DFT results

Ir$_{2}$Sb$_{2}$VY (Pmn2$_{1}$) by hybrid DFT (HSE06) => calculated band gap 1.17 eV
Sc2InAlN4 (Cmmm) by DFT (PBEsol) => calculated band gap 0.83 eV
ordered MoTe$_{0.5}$Se$_{1.5}$ (P3m1) by DD-r²SCANH with spin-orbit coupling => calculated band gap 1.08 eV; vs observed: MoTe0.5Se1.5 (alloy, P63/mmc): optical gap = 1.42 eV (1 layer, photoluminescence peak)
Pt$_{4}$Y$_{5}$ (Pnma) by DFT (r2SCAN) => calculated band gap 0.00 eV
Al$_{15}$Ge$_{16}$O$_{48}$Sb (P312) by hybrid DFT (HSE06) => calculated band gap 2.63 eV
Ba$_{2}$Cl$_{2}$O$_{2}$Zn (Cmce) by DFT (r2SCAN) => calculated band gap 3.56 eV
O$_{12}$PtY$_{6}$ (R$\bar{3}$) by hybrid DFT (HSE06) => calculated band gap 0.79 eV
1T-Se$_{2}$Ta (P$\bar{3}$m1), +2% uniaxial strain along [1-100] by sX-LDA => calculated band gap 0.00 eV; vs observed: unstrained Se2Ta (phase not stated): band gap = 0 eV (a metal, no gap)
wurtzite CdS (P6$_{3}$mc) by DFT (LDA) => calculated band gap 0.89 eV; vs observed: band gap = 2.42 eV (hexagonal)
ordered Mg$_{0.5}$Hg$_{0.5}$S (I$\bar{4}$2d) by DD-r²SCANH => calculated band gap 2.61 eV
In2Al2PAs3 (Cmmm), at 2 GPa by mBEEF => calculated band gap 0.00 eV
SrHg16Cd15O32 (C2/m) by r²SCANh => calculated band gap 1.86 eV
Bi3CrO7 (C2221) by hybrid DFT (HSE06) => calculated band gap 0.63 eV
As$_{8}$BBeGa$_{5}$Si (P$\bar{4}$2m) by G0W0 with spin-orbit coupling => calculated band gap 1.24 eV
As$_{2}$Mg (I4$_{1}$22), at 1 GPa by DD-RSH-CAM => calculated band gap 1.45 eV
hexagonal CW (P$\bar{6}$m2), +1.5% uniaxial strain along [11-20] by DFT (r2SCAN) => calculated band gap 0.00 eV; vs observed: unstrained CW (P-6m2): band gap = 0 eV (a metal, no gap)